Calculated properties

brownmillerite Sr2In2O5 [Ima2], -0.8% uniaxial strain along [100] | DFT (r2SCAN) | static dielectric constant 12.7
Ba2Sc2O5 [Pbam] | DFT (r2SCAN) | static dielectric constant 17.7
VO2 [C2/m] | r²SCAN+U and HSE06 | static dielectric constant 18.0 [experiment: VO2 (monoclinic, P21/c): static permittivity = 30 (low-temperature insulating phase, approximate)]
Sr3Se2Te [#164] | N12 | static dielectric constant 12.6
RuOF [#84] | r²SCAN and HSE06 | static dielectric constant 9.6
LiSrB3S6 [#9] | DFT (r2SCAN) | static dielectric constant 7.0
C7H7ClCoN2O4 [#15] | r²SCAN+rVV10 and HSE06 | static dielectric constant 5.3
Cs2LiInCl6 [Fm-3m], at 1 GPa | DFT (r2SCAN) | static dielectric constant 9.7
Ag2MgSnSe4 [#121] | r²SCAN and r²SCAN+rVV10 | static dielectric constant 9.9
zircon-type hafnium silicate | PBE0 | static dielectric constant 11.2 [experiment: static permittivity = 9.71 (powder, LCR meter at 1 MHz)]
Al5C3N [P63mc], +3% biaxial strain in the (10-10) plane, other dimensions held | DFT (PBEsol) | static dielectric constant 17.0
CuNiMnO4 [#74] | r²SCAN+U, with HSE06's ε∞ | static dielectric constant 15.2
ilmenite-type zinc metagermanate [#148], (11-20) plane strained biaxially by +1.5% | DFT (r2SCAN) | static dielectric constant 15.3
K2Te [Fm-3m] | r²SCAN and r²SCAN+rVV10 | static dielectric constant 5.4
Sr2BN2Br [R-3m] | DFT (r2SCAN) | static dielectric constant 7.3
Ba2ZnF6 [P-3m1], +1.5% uniaxial strain along [0001], other dimensions held | DFT (r2SCAN) | static dielectric constant 14.1
Ag2ZnSiO4 [#82] | DFT (r2SCAN) | static dielectric constant 10.4
sodium bifluoride [#58] | DFT (r2SCAN) | static dielectric constant 5.0
Mg3HgTe4 [#215] | r²SCAN and r²SCAN+rVV10 | static dielectric constant 10.0
Cu2WTe4 [P-42m] | r²SCAN and r²SCAN+rVV10 | static dielectric constant 9.9
BaSr(SeO3)2 [R-3] | DFT (r2SCAN) | static dielectric constant 10.5
pyrite-type SiN2 | DFT (r2SCAN) | static dielectric constant 10.7
Li2CeP2 [#164] | DFT (r2SCAN) | static dielectric constant 22.3
BeMgCd2Te4 [#111], (001) plane strained biaxially by +0.8% | DFT (r2SCAN) | static dielectric constant 9.6